DFT results

Ti4Mo4C3N (I4mm); HSE06; mean atomic volume 12.1 Å3/atom
Nb4Mn (I4/m); HSE06; mean atomic volume 16.5 Å3/atom
Mg$_{2}$Cu$_{3}$SbO$_{6}$ (R$\bar{3}$c), (10$\bar{1}$0) in-plane biaxial strain of -0.8%; PBEsol; mean atomic volume 11.8 Å3/atom
yttrium manganese silicide (Y$_{2}$MnSi$_{2}$) (C2/m); r2SCAN; mean atomic volume 20.2 Å3/atom
intermetallic Zr$_{2}$AuAl$_{2}$ (C2/m); r2SCAN; mean atomic volume 19.2 Å3/atom
HfZrTiTe$_{3}$S$_{3}$ (P1); BEEF-vdW; mean atomic volume 28.3 Å3/atom
C12H8MnN8 (P21); r2SCAN+rVV10; mean atomic volume 10.4 Å3/atom
magnesium cadmium zinc sulfide (Mg$_{2}$Cd$_{3}$ZnS$_{6}$) (C222); PBEsol; mean atomic volume 23.0 Å3/atom
ZnSnSSe (P6$_{3}$mc), (0001) in-plane biaxial strain of -1%; rev-vdW-DF2; mean atomic volume 26.4 Å3/atom
barium lanthanum indium nitride (BaLa$_{2}$InN) (P4/mmm); MS-B86bl; mean atomic volume 29.3 Å3/atom
ZnGaNO (Pca2$_{1}$), uniaxial strain ∥ [100]: -1.5%; PBEsol; mean atomic volume 11.5 Å3/atom
AgTlGeF$_{6}$ (P312); SevenNet-0 (machine-learned potential); mean atomic volume 19.1 Å3/atom
β-SO$_{3}$; r2SCAN; mean atomic volume 14.0 Å3/atom [expt.: volume = 13.78 Å³/atom (diffraction)]
Bi$_{2}$Al$_{4}$O$_{8}$(O$_{2}$) (Pnma), without spin polarization; r2SCAN+rVV10; mean atomic volume 11.6 Å3/atom
Ba2MnTeO6 (Fm-3m), +1.5% biaxial strain in the (001) plane; PBEsol (remark: not the ground state); mean atomic volume 13.8 Å3/atom [expt.: unstrained Ba2MnTeO6 (Fm-3m): volume = 13.82 Å³/atom (2 K, diffraction)]
intermetallic IrPt$_{2}$Al$_{2}$ (P$\bar{3}$m1), P = 10 GPa; vdW-DF3-opt1; mean atomic volume 14.5 Å3/atom
Li5ZnSi2 (I-42d); r2SCAN; mean atomic volume 14.0 Å3/atom
intermetallic Sc$_{5}$Sn$_{2}$ (C2/c); r2SCAN; mean atomic volume 23.3 Å3/atom
calcium niobium nitride (Ca$_{2}$NbN$_{3}$) (C2/c), (010) in-plane biaxial strain of -3%; SevenNet-l3i5+D3(BJ) (machine-learned potential); mean atomic volume 14.9 Å3/atom
nickel copper silicide (Ni$_{3}$CuSi$_{6}$) (R$\bar{3}$m); r2SCAN; mean atomic volume 13.1 Å3/atom
intermetallic Li$_{3}$MgRu$_{4}$Zn$_{4}$ (Cm); vdW-DF3-opt1; mean atomic volume 13.3 Å3/atom
intermetallic ZrFe$_{3}$ (R$\bar{3}$m); r2SCAN; mean atomic volume 14.3 Å3/atom
potassium manganese chloride (K$_{3}$MnCl$_{5}$) (I4/mcm); HSE06; mean atomic volume 29.6 Å3/atom
TlAgMgSe2 (Cmme); r2SCAN+rVV10; mean atomic volume 26.3 Å3/atom
HfMo$_{3}$C$_{2}$N$_{2}$ (C2/m); r2SCAN; mean atomic volume 10.8 Å3/atom
potassium uranium tungsten oxide (K$_{2}$UW$_{2}$O$_{10}$) (Pnma); r2SCAN; mean atomic volume 15.3 Å3/atom [expt.: volume = 15.20 Å³/atom (diffraction)]
thallium manganese scandium selenide (Tl$_{3}$Mn$_{2}$ScSe$_{6}$) (C2/m); r2SCAN; mean atomic volume 24.7 Å3/atom
Rb$_{2}$SnI$_{3}$Br (Immm); r2SCAN+rVV10; mean atomic volume 45.8 Å3/atom
CsRb2Br3 (P-3m1); N12; mean atomic volume 44.2 Å3/atom
LiInUBr6 (P-31c); r2SCAN+U; mean atomic volume 35.2 Å3/atom
titanium vanadium selenide (Ti$_{2}$VSe$_{4}$) (C2/m); r2SCAN; mean atomic volume 20.0 Å3/atom
Hf$_{2}$CB (I4$_{1}$/amd); r2SCAN; mean atomic volume 13.2 Å3/atom